1. Ag2AsO8PSr2 (Amm2, orthorhombic), [010] axis strained uniaxially by +2%: DFT (PBEsol) atomic volume 14.5 Å^3/atom
2. BaO6PbSi2 (Cmcm, orthorhombic): DFT (r2SCAN) atomic volume 15.7 Å^3/atom [measured: volume = 15.51 Å³/atom (296 K, diffraction)]
3. C14H26MnO20S2 (P-1, triclinic): r2SCAN+U+rVV10 atomic volume 9.2 Å^3/atom
4. GaTe (R-3m): HSE06+D3 atomic volume 28.8 Å^3/atom [measured: GaTe (C2/m): volume = 29.94 Å³/atom (diffraction)]
5. Ba2O6PbTi (P4/mmm, tetragonal): DFT (PBEsol) atomic volume 14.1 Å^3/atom
6. ReBr3 (rhenium tribromide) (R-3m, rhombohedral): r2SCAN+rVV10 atomic volume 29.8 Å^3/atom
7. Cu3Sc3SiSe8 (P-4), -2.4% biaxial strain in the (001) plane: r2SCAN+SOC atomic volume 24.3 Å^3/atom
8. Ni3P (I-4): DFT (r2SCAN) atomic volume 10.6 Å^3/atom [measured: volume = 10.98 Å³/atom (diffraction)]
9. Al2Nb (I4/mmm, tetragonal): DFT (PBEsol) atomic volume 16.1 Å^3/atom
10. B2FeNi8 (C2/m, monoclinic): DFT (r2SCAN) atomic volume 9.9 Å^3/atom
11. Ba2Cu2HfS5 (C2/m, monoclinic): r2SCAN+rVV10 atomic volume 21.8 Å^3/atom
12. AlBi2In (Amm2, orthorhombic): MACE-MPA-0 (machine-learned potential) atomic volume 36.2 Å^3/atom